First-principles data

PdSn4 (No. 68), spin-orbit: if heavy by Eliashberg theory (on r2SCAN's linear response, with PBEsol's spin-orbit correction) → Tc from the isotropic Eliashberg equations using r2SCAN with any SOC correction applied 0.7 K, Tc (anisotropic Eliashberg, r2SCAN, any SOC correction included) 0.9 K, electron-phonon mass enhancement parameter λ at the r2SCAN level, after any spin-orbit coupling correction 0.52, α²F-weighted log-average phonon energy from r2SCAN, including any correction for SOC 8.5 meV, Sommerfeld constant from r2SCAN with any spin-orbit coupling correction included 5.44 mJ/(mol K²), r2SCAN London penetration depth λL in the clean limit, including any SOC correction 56 nm; vs experimental value: PdSn4 (Aea2): Sommerfeld coefficient = 7 mJ/(mol K²) (at low temperatures, by relaxation calorimetry, on a single crystal)